Calculated properties

| crystal | space group | theory | remark | Pugh's ratio B/G | longitudinal elastic wave velocity (vl) [km s⁻¹] | transverse sound velocity [km s⁻¹] | average elastic wave velocity vm [km s⁻¹] | Debye characteristic temperature [K] | lower limit of lattice thermal conductivity [W m⁻¹ K⁻¹] | experiment |
|---|---|---|---|---|---|---|---|---|---|---|
| Ni8GaSi2 | C2/m | r²SCAN | metallic, and in good metals electrons carry most of the heat | 3.09 | 5.78 | 2.75 | 3.09 | 416 | 1.3 | - |
| Sr4MnTiO8 | Cmmm | r2SCAN+U | - | 1.65 | 6.93 | 4.01 | 4.45 | 561 | 1.5 | - |
| MgCoRhGa | F-43m | r²SCAN | metallic, and in good metals electrons carry most of the heat | 1.71 | 5.54 | 3.18 | 3.53 | 442 | 1.2 | - |
| Ti2Ni4GaAl | P4/mmm | r²SCAN | metallic, and in good metals electrons carry most of the heat | 2.85 | 6.15 | 3.01 | 3.38 | 434 | 1.3 | - |
| LiInMo2O8 | C2/c | r²SCAN | - | 2.18 | 6.05 | 3.23 | 3.61 | 477 | 1.4 | - |
| AgPtIrO6 | P-31c | r²SCAN | metallic, and in good metals electrons carry most of the heat | 2.89 | 4.08 | 1.98 | 2.23 | 289 | 0.85 | - |
| BaBr2F8 | I-4 | r²SCAN | - | 3.28 | 2.69 | 1.25 | 1.41 | 163 | 0.44 | - |
| Zr2FeAl3 | P63/mmc | r²SCAN | metallic, and in good metals electrons carry most of the heat | 1.32 | 6.83 | 4.19 | 4.63 | 536 | 1.3 | - |
| Au3Zn7 | C2/m | r²SCAN | metallic, and in good metals electrons carry most of the heat | 4.44 | 3.61 | 1.50 | 1.70 | 205 | 0.61 | - |
| La2MgIr3As4 | P-4m2 | r²SCAN | metallic, and in good metals electrons carry most of the heat | 2.87 | 4.34 | 2.12 | 2.38 | 263 | 0.66 | - |
| Sc4Pd2CuAu | R-3m | r²SCAN | metallic, and in good metals electrons carry most of the heat | 3.21 | 4.60 | 2.16 | 2.43 | 276 | 0.72 | - |
| LaCuAu4Al2 | R-3m | r²SCAN | metallic, and in good metals electrons carry most of the heat | 3.01 | 3.73 | 1.79 | 2.01 | 225 | 0.57 | - |
| Fe2As | P4/nmm | r²SCAN | metallic, and in good metals electrons carry most of the heat | 3.17 | 4.52 | 2.13 | 2.40 | 296 | 0.84 | Debye temperature = 296 K (polycrystal, calorimetric, low-temperature specific heat) |
| Sr2AlGe | Amm2 | r²SCAN | metallic, and in good metals electrons carry most of the heat | 1.30 | 4.52 | 2.79 | 3.08 | 292 | 0.57 | - |
| CuAu8Zn2 | C2/m | r²SCAN | metallic, and in good metals electrons carry most of the heat | 6.88 | 3.25 | 1.13 | 1.29 | 151 | 0.47 | - |
| V4Ru5Cu | P4/mmm | r²SCAN | metallic, and in good metals electrons carry most of the heat | 2.30 | 6.42 | 3.37 | 3.77 | 474 | 1.3 | - |
| Ta5Nb4Rh | P4/mmm | r²SCAN | metallic, and in good metals electrons carry most of the heat | 3.92 | 4.55 | 1.98 | 2.24 | 257 | 0.70 | - |
| MgGa2As2 | R-3m | r²SCAN | metallic, and in good metals electrons carry most of the heat | 1.69 | 4.89 | 2.82 | 3.13 | 336 | 0.76 | - |
| BaRu2Sn2B | P4/mmm | r²SCAN | metallic, and in good metals electrons carry most of the heat | 1.30 | 4.38 | 2.70 | 2.98 | 324 | 0.73 | - |
| Ta3TeI7 | P63mc | r2SCAN+rVV10 | - | 1.59 | 2.70 | 1.58 | 1.75 | 164 | 0.32 | - |
| CaHfSi2O7 | C2 | r²SCAN | - | 2.20 | 7.17 | 3.81 | 4.26 | 549 | 1.5 | - |
| TiSe2 | R-3m | r2SCAN+rVV10 | metallic, and in good metals electrons carry most of the heat | 2.00 | 3.39 | 1.86 | 2.07 | 217 | 0.49 | TiSe2 (hexagonal layered, charge density wave state, P-3m1): Debye temperature = 251 K (powder, calorimetric, heat capacity) |
| Na3Ca2AuO6 | C2/m | r²SCAN | - | 1.73 | 5.46 | 3.12 | 3.47 | 442 | 1.2 | - |
| FeRh8 | I4/mmm | r²SCAN | metallic, and in good metals electrons carry most of the heat | 1.87 | 6.15 | 3.44 | 3.82 | 477 | 1.3 | - |
| V4AlC2As | P-6m2 | r²SCAN | metallic, and in good metals electrons carry most of the heat | 1.43 | 8.05 | 4.84 | 5.35 | 699 | 1.9 | - |
| Zr3VS8 | R-3m | r2SCAN+rVV10 | metallic, and in good metals electrons carry most of the heat | 1.96 | 4.13 | 2.28 | 2.54 | 269 | 0.61 | - |
| type-II clathrate Si | Fd-3m | r²SCAN | - | 1.65 | 8.63 | 4.99 | 5.54 | 578 | 1.3 | Si (cubic, Fd-3m): longitudinal speed of sound = 9 km/s; Si (diamond, Fd-3m): transverse speed of sound = 5845 m/s (298 K); Si (phase not stated): Debye temperature = 645 K (low temperature limit) |
| ThCr2Si2-type SmIr2Si2 | - | r²SCAN | metallic, and in good metals electrons carry most of the heat | 1.56 | 5.34 | 3.14 | 3.48 | 404 | 0.99 | - |
| Mn3CrS6 | R-3 | r²SCAN | metallic, and in good metals electrons carry most of the heat | 2.30 | 5.13 | 2.69 | 3.01 | 340 | 0.84 | - |
| Li10B14O25Cl2 | F23 | r²SCAN | - | 1.32 | 9.09 | 5.58 | 6.16 | 893 | 2.7 | - |
| Cs3Cu20Te13 | Fm-3 | r²SCAN | metallic, and in good metals electrons carry most of the heat | 3.03 | 3.39 | 1.62 | 1.82 | 192 | 0.46 | - |
| La2AgN | Cmcm | r²SCAN | metallic, and in good metals electrons carry most of the heat | 2.34 | 3.95 | 2.06 | 2.31 | 242 | 0.56 | - |